Calculated properties

DFT-r2SCAN gives PuCa2K3O6 (C2/m) a ΔEf of -2.67 eV/atom.
DFT-r2SCAN predicts that a (010) slab of CuMg2Ac (Cmcm) has a γ_surf of 0.86 J/m².
DFT-r2SCAN predicts that Sc7Pt2S2 (Imm2) has a nearest-neighbour bond length d(Sc–Pt) of 2.64 Å and a nearest-neighbour bond length d(Sc–S) of 2.67 Å.
DFT-r2SCAN predicts that Zn3Cu6Sr2 (R-3c) has a hyperbolic bandwidth of 0.00 eV and a mean imaginary dielectric constant ε₂ due to interband transitions at wavelengths of 800 to 2500 nm of 33.
HSE06+SOC gives p-type conduction in InAgTeS (Cc) a largest ratio of power factor to scattering time at room temperature with a thermopower of at least 100 μV/K in magnitude of 5.0 ×10¹⁰ W/(m K² s).
DFT-r2SCAN gives Co4ZnAl5 (P4/mmm) an electric field gradient Vzz at Zn of -1.15 ×10²¹ V/m², an EFG asymmetry (Zn) of 0.00, a modulus of the zinc nuclear quadrupole coupling e²Qq/h of 3.38 MHz and a highest-frequency Zn NQR line of 1.01 MHz.
DFT-r2SCAN predicts that Ru9Al3B8 (P-62m) has an electric field gradient Vzz at Al of -2.18 ×10²¹ V/m², an EFG asymmetry (Al) of 0.29, a modulus of the aluminum nuclear quadrupole coupling e²Qq/h of 7.73 MHz and a highest-frequency Al NQR line of 2.28 MHz.
DFT-PBEsol predicts that ZnIrSr (P-6m2) has a second-order elastic constant C13 of 41.31 GPa, a second-order elastic constant C33 of 78.72 GPa, a second-order elastic constant C44 of 29.28 GPa, a direction-averaged Drude plasma frequency of 4.316 eV, a bare in-plane plasma frequency ωp,ab of 4.945 eV and a Drude plasma energy ħω_p along the c axis of 2.640 eV.
r2SCAN and HSE06 gives Cu2Li2TeO6 (C2/m) a strongest infrared line wavenumber of 440 cm^-1, a highest infrared intensity among the vibrational modes of 1667 km/mol, a sum of IR intensities of 6024 km/mol and a maximum polar LO phonon wavenumber of 731 cm^-1.
DFT-r2SCAN predicts that GdPb2SbO6 (C2/m) has an opposite-spin valence band edge below the VBM of 0.00 eV and an opposite-spin CBM relative to the overall CBM of 0.03 eV.
HSE06+SOC gives electrons in rock-salt SnTe (Fm-3m) a thermoelectric power (TEP) at 600 K with doping of 1e+18 per cubic centimetre of 47 μV/K, a thermoelectric power (TEP) at 600 K with doping of 1e+19 per cubic centimetre of -162 μV/K, a thermoelectric power (TEP) at 600 K with doping of 1e+20 per cubic centimetre of -186 μV/K and a thermoelectric power (TEP) at 600 K with doping of 1e+21 per cubic centimetre of -102 μV/K.
r2SCAN+rVV10 and r2SCAN gives MgBa2Sb2 (Ibam) a ⟨ħω_LO⟩ of 17 meV.
DFT-r2SCAN predicts that GaZn2PN4 (I-4) has a 1D u_rms(Zn) at 298 K of 0.069 Å, a 1D u_rms(Ga) at 298 K of 0.058 Å, a 1D u_rms(P) at 298 K of 0.051 Å and a 1D u_rms(N) at 298 K of 0.062 Å.
DFT-r2SCAN gives AgRh3Y4 (P4/mmm) a R at λ = 450 nm of 35 %, a R at λ = 550 nm of 45 %, a R at λ = 633 nm of 56 % and a R at λ = 650 nm of 59 %.
DFT-r2SCAN gives ZnK2Ge2O6 (C2221) an E(VB) − E(VB−1) of 0.05 eV.
r2SCAN+U predicts that Bi3Mn2O7 (Cm) has a bismuth 6s occupation number per atom of 1.7, a normalized first moment of the occupied Bi 6s projected density of states about the VBM of -9.70 eV, a bismuth 6p occupation number per atom of 1.4, a normalized first moment of the occupied Bi 6p projected density of states about the VBM of -4.61 eV, a manganese 3d occupation number per atom of 5.0 and a normalized first moment of the occupied Mn 3d projected density of states about the VBM of -3.39 eV.
r2SCAN+rVV10 gives GaMnCu2Te4 (I-42m) a u_rms of Cu along c at 298 K of 0.137 Å, a root mean square atomic displacement (Cu, ⊥ c, 298 K) of 0.132 Å, a u_rms of Mn along c at 298 K of 0.130 Å, a root mean square atomic displacement (Mn, ⊥ c, 298 K) of 0.127 Å, a u_rms of Ga along c at 298 K of 0.119 Å and a root mean square atomic displacement (Ga, ⊥ c, 298 K) of 0.124 Å.
r2SCAN+rVV10 predicts that AuBiSrTe3 (P21/m) has a stiffness matrix element C46 of -0.3 GPa.
DFT-r2SCAN predicts that GaIr5 (Cmmm) has a CIE L* of 86, a CIELAB a* of -2, a b* of 3 and a CIELAB chroma C* of 4.
DFT-r2SCAN predicts that AcO2H (P21) has an average Bader volume of Ac of 22.6 Å³, an average Bader volume of O of 16.9 Å³ and an average Bader volume of H of 2.5 Å³.
r2SCAN+D3(BJ)-ATM gives alpha-vanadium pentoxide a mean atomic volume of 12.5 Å^3/atom. In the lab, it shows a volume of 12.91 Å³/atom (diffraction).
r2SCAN+DMFT at 600 K with a fixed double counting predicts that Co4LaCa3N4 (P-42m) (double counting: fixed, bands: r2scan, kelvin: 600) has a relative DMFT spectral weight of the magnetic ions at the poorer gap edge (taken as 0 for no gap or a gap set by a wide band) of 0.00 %.
DFT-r2SCAN gives a (110) slab of sulvanite copper niobium sulfide a γ_surf of 0.65 J/m².
r2SCAN+U gives MoBe2RbF8 (R-3) a convex hull distance ΔE_hull of 5 meV/atom and a crystal density of 3.46 g cm⁻³.